First-principles data

defect chalcopyrite CdGa2Se4, holes; r2SCAN+SOC; thermoelectric power (TEP) at 600 K with doping of 1e+18 per cubic centimetre: 663 μV K⁻¹; thermoelectric power (TEP) at 600 K with doping of 1e+19 per cubic centimetre: 466 μV K⁻¹; thermoelectric power (TEP) at 600 K with doping of 1e+20 per cubic centimetre: 280 μV K⁻¹; thermoelectric power (TEP) at 600 K with doping of 1e+21 per cubic centimetre: 124 μV K⁻¹
BaAg2Hg2O4 (space group #125), electrons as charge carriers; r2SCAN+SOC; peak τ-scaled power factor σS²/τ at room temperature: 2.6 ×10¹⁰ W/(m K² s); peak τ-scaled power factor σS²/τ at 600 K: 10 ×10¹⁰ W/(m K² s); peak τ-scaled power factor σS²/τ at 900 K: 22 ×10¹⁰ W/(m K² s)
ScInS2 (space group R3m), electrons; r2SCAN+SOC (remark: The undoped crystal's own electrons and holes change the coefficient by 10 μV/K or more up to 10¹⁸ per cm³ at 600 K and up to 10¹⁹ at 900 K, and the second set's often at heavier doping and lower temperature too. Those values hang on the gap, and on giving electrons and holes the same relaxation time. r2SCAN usually makes a gap too narrow. HSE06 gives these bands a gap of 0.88 eV); thermoelectric power (TEP) at 900 K with doping of 1e+18 per cubic centimetre: -18 μV K⁻¹; thermoelectric power (TEP) at 900 K with doping of 1e+19 per cubic centimetre: -323 μV K⁻¹; thermoelectric power (TEP) at 900 K with doping of 1e+20 per cubic centimetre: -301 μV K⁻¹; thermoelectric power (TEP) at 900 K with doping of 1e+21 per cubic centimetre: -140 μV K⁻¹
TaAsO5 (space group #85); r2SCAN meta-GGA; effective mass of electrons: 0.66 m_0
HfGa (space group #57); r2SCAN meta-GGA; interband ε2 at 3 eV: 14; interband ε2 at 5 eV: 11
C4H4TlI3N2 (space group #2); HSE06+D3(BJ) (remark: doubtful); effective mass of electrons: 1.75 m_0
ZnSe (space group R3m); r2SCAN meta-GGA; Frohlich constant for electrons: 0.379; Eb (electron polaron): 12 meV; effective mass of the electron polaron: 0.14 m_0; hole Fröhlich parameter αh: 0.858; hole polaron binding energy: 27 meV; hole polaron effective mass: 0.92 m_0
Mo2Ag2Cu (space group #107), +0.8% axial strain in the [001] direction; revTPSS; density of states within about 0.2 eV of the Fermi energy: 0.704 states/eV per atom
β-ZnP2 (space group #14), Si substitutional on P (Si_P), 4e site (0.08, 0.74, 0.89); DD-RSH-CAM; trap level Et − Ev (+1/0): 0.38 eV; trap depth Ec − Et (+1/0): 1.08 eV; trap level Et − Ev (0/-1): 0.99 eV; trap depth Ec − Et (0/-1): 0.47 eV
Ba3P14 (space group P21/c); r2SCAN meta-GGA; atomic volume: 25.9 Å^3/atom [observed: volume 24.94 Å³/atom (diffraction)]
TlVO2F2 (space group #11); r2SCAN meta-GGA; electron effective mass for density of states calculations: 7.7 m_0; Nc at room temperature: 5.4e+20 per cm³; spacing of the two lowest CBs: 0.02 eV; effective mass of a hole (m*h): 1.6 m_0; hole density-of-states effective mass: 3.8 m_0; valence band effective density of states Nv at room temperature: 1.8e+20 per cm³
TiTa4B6 (space group #65); r2SCAN meta-GGA; shear modulus μ: 235 GPa; Young's modulus: 556 GPa
SnGe13 (space group #119); GGA-PBEsol; Debye temperature ΘD from the average sound velocity: 326.3 K
kesterite Li2CuPS4; DFT-LDA; E_form: -0.84 eV atom⁻¹
CoNi2Pd (space group P4/mmm); r2SCAN meta-GGA; net spin moment: 0.91 μB/atom
tetragonal WSi2 (space group I4/mmm), dilute B solute on Si's site; r2SCAN meta-GGA (remark: with a chemical potential of -0.46 eV for the replaced atom); dissolution energy from the elemental solute: 1.03 eV
La3CoSi2 (space group #62); r2SCAN+DMFT at 600 K with a fixed double counting, paramagnetic; Eg (DMFT, paramagnetic): 0.0 eV; DMFT mass renormalization: 1.10; DMFT-calculated electronic heat capacity coefficient per f.u.: 6.6 mJ/(mol K²); equal-time local moment from DMFT: 1.427 μ_B; long-time local moment from DMFT: 0.12 μ_B
Li3TlTiS4 (space group #215), F substitutional on S (F_S); r2SCAN+rVV10 with HSE06 band edges; ZPL position for hole capture by a center of charge 0: 2.66 eV; lattice reorganization energy λ (h⁺ capture, initial q = 0): 0.50 eV; mean phonon energy of the q → q + 1 hole-capture transition with q = 0: 45 meV; Huang–Rhys factor (lower bound) for hole capture in the 0 charge state: 11.0; crossing-point barrier for nonradiative multiphonon hole capture by the center in charge state 0: 2.36 eV; PL peak position for radiative hole capture by the 0 charge state: 2.17 eV
TlCdI3 (space group #62); HSE06 hybrid DFT; calculated band gap: 2.82 eV
amorphous ZrSiO4, Bi on Zr's site, mean over sites, Fermi level at the valence band's top, against rhombohedral Bi and ω-Zr; r2SCAN meta-GGA (remark: the same calculation in HSE06 failed its lab check; a learned potential made the glass); formation energy of the +1 charge state: 7.83 eV; formation energy of the 0 charge state: 8.50 eV; formation energy of the -1 charge state: 9.14 eV; formation energy of the -2 charge state: 13.31 eV
Nd2Al3Ge4 (space group Cmce); r2SCAN meta-GGA; Nd 5d PDOS at EF (states/eV/Nd atom): 0.36; Al 3p PDOS at EF (states/eV/Al atom): 0.11; Ge 4s PDOS at EF (states/eV/Ge atom): 0.035; Ge 4p PDOS at EF (states/eV/Ge atom): 0.14
K2CN4O5 (space group P21/c); r2SCAN shifted to the HSE06 gap; photon energy at which the direct absorption coefficient reaches 1 μm⁻¹: 4.39 eV; calculated onset–gap separation (E_onset − E_gap): 0.07 eV; photon energy at which the direct absorption coefficient reaches 10 μm⁻¹: 4.52 eV; direct absorption coefficient at 589 nm: 0.00 per μm; limiting efficiency of a 0.5-micrometre-thick solar cell based on the direct absorption spectrum: 0.0 %
3R-MoSSe, at p = 2 GPa; r2SCAN+D3(BJ); minimum optical phonon frequency ω_min at the Γ point (imaginary modes negative): 213.5 cm^-1
InCl5 (space group #10); r2SCAN+rVV10 shifted to the HSE06 gap; refractive index at 589 nm in a direction 18° from the a axis: 1.79; nb(589 nm): 1.79; refractive index at 14° from [001] at a wavelength of 589 nm: 1.96